Simulation summary

Q: What does HSE06 give for LaZnPO (R-3m)?
A: The heat of formation is -2.01 eV/atom.

Q: What does r²SCAN give for InHfF6 (Fm-3m)?
A: The per-atom electron population of the occupied F(2p) states is 5.5 and the mean energy of the filled fluorine 2p states measured from the valence band edge is -6.04 eV.

Task: estimate the HSE06 result for a (010)-oriented surface of CoAu5In4 (Cm) (film thickness 6.6 Å).
Answer: calculated electronic band gap 0.00 eV

Task: estimate the r²SCAN result for Au2Ti (Cmcm).
Answer: calculated electronic band gap 0.00 eV

Q: What does r²SCAN give for YbPt5 (P6/mmm)?
A: The D_calc is 17.74 g/cm3, the average nearest-neighbor distance ⟨d_NN⟩ is 2.734 Å, the length of lattice vector a is 5.317 Å, the c-axis lattice parameter is 4.391 Å and the Yb-site bond length averaged over the 6 nearest neighbours is 3.070 Å.

Task: estimate the r²SCAN+rVV10 result for Rb2Yb2BiP (P4mm).
Answer: shortest Yb–P bond length 2.86 Å, shortest Yb–Bi bond length 3.16 Å, shortest Rb–Bi bond length 3.59 Å and shortest Rb–P bond length 3.73 Å

Q: What does MACE-MPA-0 (machine-learned potential) give for a (001)-oriented surface of scheelite-type barium tungstate (film thickness 9.4 Å)?
A: The specific surface energy is 0.41 J m⁻².

Q: What does r²SCAN+D3(BJ) give for neutral hydrogen in an interstitial position in Ga7AlP8 (Pm) (32-site supercell)?
A: The total magnetization of the cell is 1 μB and the maximum site-projected spin moment is 0.077 μB.

Task: estimate the r²SCAN result for a (210)-oriented surface of molybdenum monoboride (MoB) (Pnma).
Answer: electron work function 4.79 eV

Task: estimate the r²SCAN+rVV10 result for Cs4Tc6S13 (C2/c).
Answer: E_hull 0.0 meV/atom, atomization energy per atom 4.60 eV/atom and D_calc 4.48 g/cm3

Q: What does r²SCAN+U (on a learned potential's structures, which DFT didn't relax again where its forces were small, with any size correction from that potential's own relaxations) give for Al3VO6 (C2/c)?
A: The migration energy E_m of H_i along the easiest route is 1.17 eV.

Task: estimate the r²SCAN result for Ca3RhO6 (R-3).
Answer: V/N 13.7 Å3/atom

Task: estimate the r²SCAN result for Sc6As5Te (C2/m).
Answer: modulus of elasticity in shear 60.0 GPa, modulus of elasticity 147 GPa, Poisson ratio (ν) 0.22, D_calc 5.02 g/cm3, K 87.7 GPa and universal anisotropy index A^U 0.35

Q: What does r²SCAN give for Cu3SiSe2S2 (C2)?
A: The centroid of the occupied S 3p PDOS (E_F = 0) is -4.24 eV.

Task: estimate the r²SCAN result for LaMgAg (P-6m2).
Answer: ρλ figure of merit along the worst transport axis 21.2 ×10⁻¹⁶ Ω m²

Task: estimate the r²SCAN result for Rb5K3S4 (Pm).
Answer: softest optical mode frequency at q = 0 (negative if unstable) 39.91 cm-1, direction-averaged optical dielectric constant 3.247 and direction-averaged n(0) 1.802

Task: estimate the r²SCAN result for SrCaSi2 (Pmc2_1).
Answer: 11 component of the elastic stiffness tensor in Voigt notation 121 GPa, 12 component of the elastic stiffness tensor in Voigt notation 25.2 GPa, 13 component of the elastic stiffness tensor in Voigt notation 28.5 GPa, 22 component of the elastic stiffness tensor in Voigt notation 85.3 GPa, 23 component of the elastic stiffness tensor in Voigt notation 28.3 GPa and 33 component of the elastic stiffness tensor in Voigt notation 93.4 GPa

Task: estimate the r²SCAN result for Ag7Au2In2Sn (Imm2).
Answer: heat of formation -0.06 eV/atom

Task: estimate the r²SCAN result for Zr2N2Se (P63/mmc).
Answer: rms atomic displacement of zirconium per Cartesian direction at 0 K 0.033 Å, rms atomic displacement of nitrogen per Cartesian direction at 0 K 0.052 Å and rms atomic displacement of selenium per Cartesian direction at 0 K 0.038 Å

Q: What does r²SCAN+rVV10 give for Y3HgTe2 (P-3m1)?
A: The D_calc is 6.97 g/cm3, the decomposition energy (negative if stable) is 29 meV/atom, the atomization energy per atom is 4.36 eV/atom and the Fermi-level density of states is 0.40 per eV per atom.

Task: estimate the r²SCAN result for CoMn2RuN4 (P1).
Answer: 44 component of the elastic stiffness tensor in Voigt notation 68.2 GPa, 55 component of the elastic stiffness tensor in Voigt notation 67.2 GPa, 66 component of the elastic stiffness tensor in Voigt notation 73.9 GPa, 14 component of the elastic stiffness tensor in Voigt notation 1.8 GPa, 15 component of the elastic stiffness tensor in Voigt notation 4.3 GPa and 16 component of the elastic stiffness tensor in Voigt notation 0.9 GPa

Q: What does MACE-MPA-0 (machine-learned potential) give for ReMoB2 (P2/c) ((2,2) superlattice)?
A: The heat of formation is -0.33 eV/atom.

Q: What does r²SCAN+U give for K4LiNp3O12 (I4/mmm)?
A: The shortest Np–O bond length is 1.88 Å, the shortest Li–O bond length is 2.37 Å and the shortest K–O bond length is 3.01 Å.

Task: estimate the r²SCAN result for a (101)-oriented surface of Mg2Rh (I4/mmm) (terminated by Mg over Rh).
Answer: direction-averaged surface stress (tensile positive) 1.4 N/m

Experimentally, Au10In3 (P63/m) has a volume of 17.71 Å³/atom (diffraction).
Task: estimate the r²SCAN result for Au10In3 (P6_3/m).
Answer: V/N 18.3 Å3/atom

Q: What does r²SCAN+rVV10 give for Au4SnBi5 (C2/m)?
A: The heat of formation is 0.05 eV/atom.

Task: estimate the r²SCAN result for Na3Cd2HfO6 (C2/m).
Answer: heat of formation -1.99 eV/atom

Q: What does r²SCAN + SOC give for C15H10F5NO (Cc)?
A: The hole-band spin splitting is 0.00 meV and the spin splitting Δ_CB is 0.00 meV.

Q: What does r²SCAN give for NiCr3S6 (R-3) (absolute temperature 300 K) (remark: metallic, and in good metals electrons carry most of the heat; the lattice part leaves out scattering by electrons, so may be too high)?
A: The lattice thermal conductivity along the a axis is 6.2 W/(m K), the phonon thermal conductivity along b is 6.2 W/(m K) and the phonon thermal conductivity parallel to c is 3.0 W/(m K).

Q: What does GW (G0W0@r²SCAN) give for CaZn2F6 (P-31m)?
A: The calculated electronic band gap is 9.30 eV.

In experiments on NbRh (P4/mmm), the volume is 15.38 Å³/atom (diffraction).
Task: estimate the r²SCAN+rVV10 result for NbRh (P4/mmm).
Answer: V/N 15.5 Å3/atom

Q: What does HSE06 give for a (010)-oriented surface of Sr2CaAu (Pnma) (film thickness 5.2 Å) (remark: doubtful: it includes the strain energy of another functional's geometry)?
A: The specific surface energy is 0.42 J m⁻².